First-principles data

gallium monoarsenide, V(Ga)-Mg(Ga) by HSE06 (remark: Mg_Ga–v_Ga(0) can rearrange into a lower defect; the host may rearrange around Mg_Ga–v_Ga(0); Mg_Ga–v_Ga can rearrange into a lower defect; shallow levels aren't counted) => most positive stable net charge 0 e
BeHgTe2 in I-42d by r²SCAN and r²SCAN+rVV10 => clamped-ion dielectric permittivity ε(∞) 9.46, ionic part of the relative permittivity 5.19, optical index n 3.08, double refraction 0.165, sub-gap reflectivity R 0.259, electronic polarizability volume 19.5 Å³ per formula unit
Ca2GeS4 in Fddd by r²SCAN+rVV10 => electron effective mass along b 0.30 m_0, c-axis electron effective mass 1.2 m_0, effective mass of electrons along the crystallographic a axis 1.7 m_0
β-Ga2O3/β-Al0.75In0.5Ga0.75O3 heterojunction grown on β-Ga2O3(001) by a dielectric-dependent hybrid with spin–orbit coupling => band offset CBM(second layer) − CBM(first layer) 0.061 eV, calculated band gap Eg of the first layer 5.041 eV, calculated band gap Eg of the second layer 4.990 eV
orthorhombic MgGeN2 in Pna21 by HSE06 => calculated smallest direct band-gap energy Eg,dir 4.11 eV; vs observed: MgGeN2 (Pna21): band gap = 4.28 eV (film, optical transmittance)
barium trisulfide in P-421m, at 300 K by r²SCAN+rVV10 => cubic anharmonic force as a percentage of the harmonic force at classical thermal displacements 20, 4ph percentage of the scattering rate of heat-carrying modes 8, coherence contribution to lattice thermal conductivity in percent 4
Zn2PN3 in Cmc21 by r²SCAN => G 105 GPa, E 266 GPa
Bi2Y3S in P-3m1 by r²SCAN+rVV10 => interband imaginary permittivity ε″ at 3 eV 11, interband imaginary permittivity ε″ at 5 eV 8.4
Nb2VSi2 in P4/mbm by LDA => calculated band gap Eg 0.0 eV
PbCa2Se3 in P-3m1 by r²SCAN => frequency of the lowest Γ-point optical mode (negative values denote imaginary frequencies) 51.38 cm-1, isotropic average of the lattice thermal conductivity tensor at 300 K 1.957 W m⁻¹ K⁻¹, lattice contribution to the thermal conductivity normal to the c axis at 300 K 2.065 W m⁻¹ K⁻¹, c-axis phonon thermal conductivity κph at T = 300 K 1.742 W m⁻¹ K⁻¹, isotopically pure lattice thermal conductivity κ_pure at 300 K, averaged over x, y and z 1.982 W m⁻¹ K⁻¹
Pd2P in Pnma by r²SCAN => density of states at the Fermi level 0.47 per eV per atom
Sn3La4 in I-43d by HSE06 => calculated band gap Eg 0.0 eV
Pt3Ba2 in P-3m1 by r²SCAN => bulk modulus K 32 GPa
Re2NiSr4O12 in R-3m by r²SCAN+U => net magnetic moment μ 0.1 μ_B/atom
BiNaSe2 in R-3m by r²SCAN+rVV10 => electron effective mass 0.21 m_0
Zn5Mo4 in I4/mmm by r²SCAN => λ at the reflectance dip 510 nm, reflectance at the dip 52 %